Simulation summary

1. CeNi2Sn2 (P4/nmm): DFT (r2SCAN) mean atomic volume 20 Å³/atom; vs experiment: CeNi2Sn2 (I4/mmm): volume 19.95 Å³/atom (diffraction)
2. scandium niobium nitride (ScNbN2) (R-3m): DFT (r2SCAN) mean atomic volume 11 Å³/atom